DFT results

Cl5 Fr2 Nb1 O1 (space group I4mm)
functional: HSE06
calculated E$_g$ (direct): 3.43 eV
calculated E$_g$^SOC: 3.27 eV
calculated minimum vertical band gap in the presence of SOC: 3.35 eV

Cs1 La1 O12 P4 (space group P2$_1$), on the r2SCAN structure
functional: G0W0 from PBE
calculated E$_g$ (direct): 8.76 eV

Ba2 Fe1 O6 Pd1 (space group Fm-3m)
functional: HSE06
calculated E$_g$ (direct): 0.17 eV

Hf1 O6 Pt1 Sr2 (space group Fm-3m)
functional: HSE06
calculated E$_g$ (direct): 3.74 eV
calculated E$_g$^SOC: 3.63 eV
calculated minimum vertical band gap in the presence of SOC: 3.65 eV

Ba5 Nb4 O15 (space group P-3m1), on the r2SCAN structure
functional: evGW0
calculated E$_g$ (direct): 4.75 eV
experiment: smallest direct gap = 3.9 eV (powder, diffuse reflectance)

Ba3 Bi2 S4 Te2 (space group R-3m)
functional: r2SCAN+rVV10
calculated E$_g$ (direct): 0.93 eV
calculated E$_g$^SOC: 0.20 eV

Mg2 N4 Sr1 Tc1 (space group Pmn2$_1$)
functional: HSE06
calculated E$_g$ (direct): 1.39 eV

Eu2 Ni1 O6 Zn1 (space group P2$_1$/c)
functional: HSE06
calculated E$_g$ (direct): 2.77 eV